Computed values

r²SCAN gives Ag10 Ba1 Pd2 (Fmmm) a density of states at the Fermi energy of 0.33 per eV per atom.
r²SCAN gives ScZrCuZn (F-43m) a shear elastic modulus of 41.3 GPa, a Young's modulus (Y) of 109 GPa, a Poisson's ratio σ of 0.32, a density ρ of 6.18 g/cc, a hydrostatic bulk modulus of 102 GPa and an A$_{U}$ of 1.1.
r²SCAN gives Mn1 Mo1 Ti2 (P4/mmm) an interband imaginary permittivity ε″ at 3 eV of 19 and an interband imaginary permittivity ε″ at 5 eV of 12.
r2SCAN+U gives Ba1 Ca1 Mn2 O5 (P4/mmm) (at 600 K) a percentage ratio of third-order to harmonic forces under classical thermal sampling of 22, a percent 4-phonon contribution to τ⁻¹ of heat-carrying phonons of 13 and a percentage of lattice thermal conductivity from wave-like tunnelling of 12.
r²SCAN predicts that Cu1 O4 Pt1 Zn1 (Imma) has a Pt rms displacement from equilibrium along a, ⟨u_a²⟩^(1/2), at 298 K of 0.059 Å, a root-mean-square displacement of platinum atoms along b at 298 K of 0.049 Å, a root-mean-square displacement of platinum along the c axis at 298 K of 0.058 Å, an O rms displacement from equilibrium along a, ⟨u_a²⟩^(1/2), at 298 K of 0.076 Å, a root-mean-square displacement of oxygen atoms along b at 298 K of 0.069 Å and a root-mean-square displacement of oxygen along the c axis at 298 K of 0.081 Å.
r²SCAN predicts that AgZn6Ga2 (Immm) has an electric field gradient V$_{zz}$ at Ag of -3.09 ×10²¹ V/m², a quadrupole asymmetry parameter for silver of 0.42, an electric field gradient V$_{zz}$ at Ga of 5.47 ×10²¹ V/m², a quadrupole asymmetry parameter for gallium of 0.07, a size of the Ga NMR quadrupolar coupling C$_{Q}$ of 22.6 MHz and a highest ν$_{NQR}$(Ga) of 11.3 MHz.
PET-OMat-S (machine-learned potential) gives In2 Mg1 N4 Zr1 (I$\bar{4}$2m) a Hill-averaged shear modulus G$_{H}$ of 50.19 GPa, an aggregate Young's modulus Y (VRH) of 132.1 GPa, an elastic constant C$_{11}$ of 160.5 GPa, an elastic constant C$_{12}$ of 100.8 GPa, an elastic constant C$_{13}$ of 98.36 GPa and an elastic constant C$_{33}$ of 164.4 GPa.
r2SCAN+rVV10 with HSE06 band edges gives a vanadium substitutional on La in Au1 Ba1 La1 Se2 Te1 (Cmcm) (in the growth that favours it most) (remark: further charges may be stable) an energy of defect formation with the Fermi level at the gap centre of 0.88 eV.
r2SCAN+U gives ferric arsenate (P6$_{4}$22) a calculated band gap of 3.3 eV.
MACE-MPA-0 (machine-learned potential) predicts that ordered AgAl$_{0.5}$In$_{0.5}$S$_{0.5}$Te$_{1.5}$ (P1) has a K$_{0}$ of 40 GPa.
r²SCAN gives Sc3HfC2S2 (P3m1) (remark: metallic, and in good metals electrons carry most of the heat) a bulk/shear modulus ratio of 1.35, a longitudinal speed of sound of 7.24 km s⁻¹, a shear wave velocity of 4.42 km s⁻¹, an average elastic wave velocity v$_{m}$ of 4.88 km s⁻¹, a Debye temperature (Θ$_{D}$) of 587 K and a minimum lattice thermal conductivity of 1.5 W/m-K.
r2SCAN+rVV10 predicts that indium oxyfluoride (Pmmn) has an E$_{exf}$ of 38.3 meV Å⁻², an E$_{exf}$ per atom of 87 meV/atom, a single-layer ionization energy (IE) of 8.20 eV and a monolayer electron affinity χ of 5.21 eV.
r²SCAN predicts that Al4 Co4 La3 (I$\bar{4}$3m) has a n(La 5d) per atom summed over filled states of 2.4, an occupied La 5d band center relative to the Fermi level of -2.12 eV, a n(La 4f) per atom summed over filled states of 0.2, an occupied La 4f band center relative to the Fermi level of -1.20 eV, a n(Co 3d) per atom summed over filled states of 7.9 and an occupied Co 3d band center relative to the Fermi level of -1.80 eV.
r2SCAN+rVV10 gives DyH$_{2}$(111) [Fm$\bar{3}$m] on SrO(100) [Fm$\bar{3}$m] a shortest film–substrate distance of 2.22 Å and an interfacial dipole of 1.74 eV.
HSE06 gives an Y substitutional on Ti in 211 MAX phase Ti$_{2}$AlC (1 in 16) an electronic density of states near the Fermi level (within about 0.4 eV) of 0.298 states/eV per atom.
PET-MAD-S 1.6 (machine-learned potential) gives GaSeF (P63mc) an atomic volume of 16 Å³ per atom.
r²SCAN gives Sc8AsTe4Se3 (R-3m) a C$_{abs}$/V of a small sphere in water (400–700 nm) of 18 μm²/μm³ and a C$_{abs}$/V of a small sphere in water (700–1350 nm) of 13 μm²/μm³.
r2SCAN+U predicts that Ca1 Ni1 O7 P2 (P$\bar{1}$) (at 300 K) has a percentage ratio of third-order to harmonic forces under classical thermal sampling of 13, a percent 4-phonon contribution to τ⁻¹ of heat-carrying phonons of 9 and a percentage of lattice thermal conductivity from wave-like tunnelling of 12.
r2SCAN+U+rVV10 gives Al2 Br6 I2 Mn1 (C2/m) a convex hull distance ΔE$_{hull}$ of 9 meV/atom, a density ρ of 3.82 g/cc and a formation energy with SOC of -1.120 eV atom⁻¹.
r²SCAN gives Ni6 Si4 Zr1 (P$\bar{6}$m2) a ΔH$_{f}$ of -0.7 eV atom⁻¹.
PBEsol+D3(BJ) predicts that silver indium telluride (I$\bar{4}$2d) (+0.75% uniaxial strain along [110]) has an atomic volume of 32 Å³ per atom. As measured, unstrained AgInTe2 (I-42d) has a volume of 33.02 Å³/atom (diffraction).
r²SCAN gives Ag1 Au1 Se1 Si1 Sr1 Te3 (P1) a calculated band gap of 0.5 eV.
r²SCAN predicts that LuIn2 (P6/mmm) has an atomic volume of 24 Å³ per atom.
r²SCAN predicts that a neutral C vacancy in V2CP MAX phase (P63/mmc) (C-rich) has an unrelaxed E$_{form}$ of 1.58 eV and a net moment change of 0.0 Bohr magnetons.
GGA-PBEsol predicts that MoFe5 (C2/m) has a ΔH$_{f}$ of 0.0 eV atom⁻¹.
r²SCAN gives V2Si (Pnma) a ΔH$_{f}$ of -0.5 eV atom⁻¹.
r²SCAN gives Ni1 Pd2 Zn3 (P4/mmm) a ρ(300 K) of 6 μΩ cm.
r²SCAN predicts that Ga12 Ni1 Y2 (P4/nbm) has a ΔH$_{f}$ of -0.4 eV atom⁻¹.
r²SCAN predicts that Cu1 S2 Y1 (P2/m) has an ion-clamped dielectric constant of 7.49, an ε$_{0}$ − ε$_{∞}$ of 6.53, a real part of the refractive index of 2.74, a linear birefringence of 0.112, an electronic zero-frequency reflectivity R(0) of 0.216 and an α$_{el}$ of 13.3 Å³ per formula unit.
r2SCAN+SOC predicts that ordered Cs$_{0.5}$K$_{1.5}$AuH$_{3}$ (P$\bar{3}$m1) has a valence-band spin-splitting energy of 0.00 meV, a valence-band spin-splitting constant of 0.00 eV Å, a CB spin splitting of 0.00 meV and a CB spin-splitting coefficient α of 0.00 eV Å.
r²SCAN gives In3 Y4 Zn1 (P4/mmm) a ρλ along the worst axis of 33.8 ×10⁻¹⁶ Ω m².
r²SCAN gives ordered Hf$_{0.25}$Zr$_{0.75}$As$_{0.5}$P$_{0.5}$ (P3m1) a K$_{0}$ of 137 GPa.